First-principles data

formula; space group; system; theory; result; measured
PbS2Ta; P63/mmc, no. 194; -; r2SCAN+rVV10, from the optical spectrum; plasma energy of the free electrons 4.67 eV; -
GeSiC2; P-4m2; +1% uniaxial strain along [001], other dimensions held; GFN1-xTB (tight binding); mean electron effective mass 0.39 m_e; -
CaMnO2; R-3m, no. 166; -; r2SCAN+U; "largest atomic moment 4.31 μB; magnetisation 0.00 T; lead of parallel spins over the best other order -11 meV per magnetic atom"; -
Al; Fm-3m; +2% uniaxial strain along [001]; DFT (PBE); "resistivity times mean free path, ρλ (in the basal plane) 5.147 10⁻¹⁶ Ω m²; resistivity times mean free path, ρλ (along c) 4.922 10⁻¹⁶ Ω m²; energy relative to the unstrained cell 1.476 meV/atom; uniaxial stress, positive in tension 1.698 GPa"; -
F2OP2Si; P1, no. 1; -; r2SCAN+rVV10 with independent particles and HSE06's gap, at long wavelengths; "long-wave birefringence by independent particles 0.528; long-wave refractive index by independent particles 2.32"; -
AgK2O5V; P21/m, no. 11; -; r2SCAN+rVV10; "density 3.36 g/cm³; energy above competing phases 59 meV/atom; cohesive energy 4.48 eV/atom"; -
K2Cd(TeO3)2; R-3m; -; HSE06, on the structure from r2SCANh; electronic permittivity in HSE06 3.10; -
K2MgF4; I4/mmm; -; r2SCAN+rVV10; "density 2.93 g/cm³; energy above competing phases -1 meV/atom; cohesive energy 4.47 eV/atom"; density = 2.88 g/cm³ (pycnometry)
Ni2Y; Fd-3m, no. 227; -; DFT (PBEsol); "Poisson's ratio (Hill average) 0.324; longitudinal speed of sound in a polycrystal 5.111 km/s; transverse speed of sound in a polycrystal 2.606 km/s; elastic Debye temperature 354.9 K"; Ni2Y (F-43m): Debye temperature = 295 K (polycrystal, calorimetric, Cp/T against T² below 4 K)
LaNa3O3; Pm-3m, no. 221; -; HSE06's gap, shifted by Allen-Heine-Cardona theory (r2SCAN) and a learned potential's expansion (of a structure that only it relaxed); band gap at 300 K, with r2SCAN's phonons 1.93 eV; -
HfTi3N4; Pm-3m; -; DFT (PBEsol); volume 9.9 Å³/atom; -
H3MnNa; C2/m, no. 12; -; r2SCAN meta-GGA; net magnetic moment 0.00 μB/atom; -
Cu; Fm-3m, no. 225; -; WC; "density of states within about 0.2 eV of the Fermi level 0.298 states/eV per atom; mean Fermi velocity 10.88 10⁵ m/s; Drude plasma energy (mean over directions) 9.092 eV; resistivity times mean free path, ρλ (mean over directions) 6.514 10⁻¹⁶ Ω m²"; plasma energy = 8.4 eV (300 K, infrared Drude fit)
HfLuO6Ta; Pna21, no. 33; -; GW (G0W0 from r2SCAN); theoretical band gap 6.43 eV; -
AuGeSc; P63mc, no. 186; (0001) in-plane biaxial strain of -4.5%, no out-of-plane cell relaxation; DFT (PBEsol); "Drude plasma energy (mean over directions) 1.520 eV; Drude plasma energy (in the basal plane) 1.639 eV; Drude plasma energy (along c) 1.250 eV; resistivity times mean free path, ρλ (mean over directions) 63.80 10⁻¹⁶ Ω m²; resistivity times mean free path, ρλ (in the basal plane) 73.67 10⁻¹⁶ Ω m²; resistivity times mean free path, ρλ (along c) 50.31 10⁻¹⁶ Ω m²"; -
AuGaNa; Imm2, no. 44; -; r2SCAN meta-GGA; "density 7.81 g/cm³; cohesive energy 2.79 eV/atom; states at Fermi level 0.34 per eV per atom"; -
Al2BaSi2; Cmcm, no. 63; -; r2SCAN meta-GGA; volume 24.0 Å³/atom; Al2BaSi2 (Pnma): volume = 23.16 Å³/atom (298 K, diffraction)
B2 RhAl; Pm-3m; -; revPBE; "density of states within about 0.2 eV of the Fermi level 0.258 states/eV per atom; mean Fermi velocity 5.293 10⁵ m/s; Drude plasma energy (mean over directions) 4.931 eV; resistivity times mean free path, ρλ (mean over directions) 16.94 10⁻¹⁶ Ω m²"; -
CrHf2O5; C2/m, no. 12; -; DFT (PBE); net magnetic moment 0.00 μB/atom; -
YScSb2; P4/mmm; -; DFT (PBEsol); bulk modulus 67 GPa; -
Pd3S4Sr (211); Pm-3n, no. 223; -; r2SCAN+rVV10; surface energy 0.93 J/m2; -
MoSTe; -; sheet, two layers, parallel, Te over a hollow; HSE06 hybrid DFT; theoretical band gap 0.39 eV; -
LiMgGa; Pnma; -; r2SCAN meta-GGA; "share of sunlight that a flat surface absorbs 34 %; plasmonic quality −ε1/ε2 at 350 nm 1.40; reflectance at 350 nm 74 %; transmittance of daylight through a film 10 nm thick 11 %; contrast of the reflectance between polarisations at 350 nm 9 points; ratio of the second-greatest to the greatest of the three principal plasma energies 0.90"; -
Al2GaNP2; P3m1, no. 156; -; WC; formation energy -0.52 eV/atom; -